{"formula": "RhSnS", "sg": "No. 14", "case": "missing rhodium atom", "xc": "r²SCAN with HSE06 band edges", "remark": "further charges may be stable", "zero-phonon line for electron capture in charge state +1 [eV]": 0.29, "Franck–Condon shift for electron capture at charge +1 [eV]": 0.10, "⟨ħω⟩ (e⁻ capture, initial q = +1) [meV]": 23, "lower limit of the Huang-Rhys parameter for electron capture at q = +1": 4.5, "classical nonradiative multiphonon (NMP) barrier for electron capture in charge state +1 [eV]": 0.08, "emission peak energy for radiative electron capture in charge state +1 [eV]": 0.19}
{"formula": "Ti2Ta3V3", "sg": "No. 71", "case": "at 20 GPa", "xc": "PET-OMat-S (machine-learned potential)", "atomic volume [A^3/atom]": 14.5}
{"formula": "SrCu6O4", "sg": "No. 60", "xc": "r²SCAN+U", "atomic volume [A^3/atom]": 14.8}
{"formula": "Ba2Zn3", "sg": "Cmcm", "xc": "r2SCAN", "g(EF) [per eV per atom]": 0.80}
{"formula": "Ge4Se3S", "sg": "P-1", "case": "light: sun, lifetime: 1, gap: HSE06, bands: semilocal, electron mobility: 140, shift: 0.24", "xc": "HSE06, with r²SCAN's spin-orbit correction and a shift set by hand", "remark": "with an input set by hand", "calculated bandgap of the PV cell absorber [eV]": 1.68, "observed": "GeS0.25Se0.75 (alloy, Pnma): band gap = 1.27 eV (nanostructure, diffuse reflectance)"}
{"formula": "ThMn2Si2", "sg": "No. 139", "case": "spins 120° spiral", "xc": "LDA", "calculated band gap [eV]": 0.00}
{"formula": "Ca10(PO4)6Te", "sg": "No. 147", "case": "at 300 K", "xc": "r2SCAN", "a-axis κph within one 100 nm crystallite [W/m·K]": 1.0, "b-axis κph within one 100 nm crystallite [W/m·K]": 1.0, "intragranular κ_lat along the c axis (grain size 100 nm) [W/m·K]": 1.4}
{"formula": "RbGeI3", "sg": "No. 62", "xc": "r²SCAN+rVV10", "DOS-weighted average of E − E_VBM over occupied I 5p states [eV]": -1.83}
{"formula": "Cd4TeSe2S", "sg": "No. 121", "xc": "r²SCAN and r²SCAN+rVV10", "remark": "signs depend on the cell's orientation", "electronic EO coefficient r41^el [pm/V]": 3.16, "electronic EO coefficient r63^el [pm/V]": 3.19}
{"formula": "YVGe3", "sg": "No. 194", "xc": "r2SCAN", "elastic constant C11 [GPa]": 180, "elastic constant C12 [GPa]": 86.3, "elastic constant C13 [GPa]": 50.4, "elastic constant C33 [GPa]": 152, "elastic constant C44 [GPa]": 64.4}
{"formula": "AgIn2SbTe2", "sg": "No. 36", "xc": "r²SCAN with spin–orbit coupling", "remark": "The undoped crystal's own electrons and holes change the coefficient by 10 μV/K or more up to 10¹⁸ per cm³ at 300 K, up to 10¹⁹ at 600 K and up to 10²⁰ at 900 K, and the second set's often at heavier doping and lower temperature too. Those values, of which some even have their sign reversed, hang on the gap, and on giving electrons and holes the same relaxation time. r2SCAN usually makes a gap too narrow. HSE06 gives these bands a gap of 0.35 eV", "Sc (undoped, 300 K) [μV K⁻¹]": -126, "Sc (undoped, 600 K) [μV K⁻¹]": -72, "Sc (undoped, 900 K) [μV K⁻¹]": -46}
{"formula": "In3Te4", "sg": "No. 166", "xc": "PBEsol with spin–orbit coupling", "r.m.s. band velocity at the Fermi level [×10⁶ m/s]": 0.75, "ħω_ln [meV]": 7.3, "ħω̄_2 [meV]": 9.1, "λ⟨(ħω)²⟩ [meV²]": 35, "λ-weighted median phonon energy [meV]": 6.9, "highest phonon energy ħω_max [meV]": 18}
{"formula": "ZnAl4O7", "sg": "C2/c", "xc": "r2SCAN", "average net Bader charge per Zn atom [e]": 1.37, "average net Bader charge per Al atom [e]": 2.57, "average net Bader charge per O atom [e]": -1.67}
{"formula": "PtTi3S8", "sg": "No. 166", "xc": "r²SCAN with spin–orbit coupling", "remark": "The undoped crystal's own electrons and holes change the coefficient by 10 μV/K or more up to 10¹⁹ per cm³ at 600 K and up to 10²⁰ at 900 K, and the second set's often at heavier doping and lower temperature too. Those values hang on the gap, and on giving electrons and holes the same relaxation time. r2SCAN usually makes a gap too narrow. HSE06 gives these bands a gap of 0.74 eV", "thermopower S (undoped, a direction, 300 K) [μV K⁻¹]": 158, "thermopower S (undoped, a direction, 600 K) [μV K⁻¹]": 104, "thermopower S (undoped, a direction, 900 K) [μV K⁻¹]": 74, "Sc (undoped, 300 K) [μV K⁻¹]": -290, "Sc (undoped, 600 K) [μV K⁻¹]": -260, "Sc (undoped, 900 K) [μV K⁻¹]": -170}
{"formula": "AgCuMgGeTe4", "sg": "I-4", "case": "temperature: 900, bands: hse06, carriers: electrons, doping: 19", "xc": "r²SCAN's bands fitted to HSE06's (with spin-orbit coupling)", "Eg of the adopted band structure in HSE06 with spin-orbit interaction [eV]": 0.88}
{"formula": "C5H6BiCl4N", "sg": "Cc", "case": "holes", "xc": "HSE06 with spin–orbit coupling", "thermoelectric power at 600 K and a carrier density of 1e+18 cm⁻³ [μV K⁻¹]": 683, "thermoelectric power at 600 K and a carrier density of 1e+19 cm⁻³ [μV K⁻¹]": 485, "thermoelectric power at 600 K and a carrier density of 1e+20 cm⁻³ [μV K⁻¹]": 290, "thermoelectric power at 600 K and a carrier density of 1e+21 cm⁻³ [μV K⁻¹]": 116}
{"formula": "FeGa3", "sg": "P42/mnm", "case": "C on Ga's site, site 4c at 0 0.5 0, in the growth that favours it most", "xc": "r²SCAN with HSE06 band edges", "remark": "further charges may be stable", "formation energy at the VBM for charge state +1 [eV]": 2.09, "formation energy at the VBM for charge state 0 [eV]": 3.05}
{"formula": "InGaS3(010)", "sg": "No. 36", "case": "outermost layer S, subsurface S and Ga", "xc": "r²SCAN+rVV10", "cleavage energy Ecl [meV/Å^2]": 17.2, "scalar surface stress ½ Tr f (positive if tensile) [N/m]": 0.0}
{"formula": "K2Hg2CdSe4", "sg": "No. 12", "xc": "r²SCAN+rVV10", "electric field gradient Vzz at K [×10²¹ V/m²]": -0.46, "quadrupole asymmetry parameter for potassium": 0.72, "magnitude of the K quadrupole coupling constant [MHz]": 0.669, "highest ν_NQR(K) [MHz]": 0.362, "electric field gradient Vzz at Cd [×10²¹ V/m²]": 19.3, "quadrupole asymmetry parameter for cadmium": 0.11}
{"formula": "Ca2Ru2CAs2", "sg": "No. 12", "xc": "r2SCAN", "average net Bader charge per Ca atom [e]": 1.43, "average net Bader charge per Ru atom [e]": -0.11, "average net Bader charge per C atom [e]": -1.04, "average net Bader charge per As atom [e]": -0.80}
{"formula": "gamma-TiAl", "case": "isolated Pt solute atom", "xc": "r2SCAN", "remark": "it replaces Al", "E_sol at the solubility limit [eV]": -0.02, "volume change [Å³ per solute atom]": -1.1}
{"formula": "C4H10N4Na2O7", "sg": "No. 2", "xc": "r²SCAN+rVV10", "bulk modulus K [GPa]": 23}
{"formula": "cubic PbTe (100)/rhombohedral YOF (0001) interface", "xc": "r²SCAN+rVV10", "interface separation energy [J m-2]": 0.31, "d_min (film–substrate) [Å]": 2.92, "interfacial dipole shift [eV]": 0.09}
{"formula": "TiMoCu", "sg": "No. 129", "xc": "PBEsol", "softest optical mode frequency at q = 0 (negative if unstable) [cm^-1]": 119.1, "phonon contribution to the basal-plane electrical resistivity at 300 K [uOhm cm]": 10.75, "e-ph resistivity at 300 K (I ∥ c) [uOhm cm]": 18.73, "dimensionless electron–phonon coupling λel-ph": 0.256, "300 K electron mean free path [nm]": 9.939}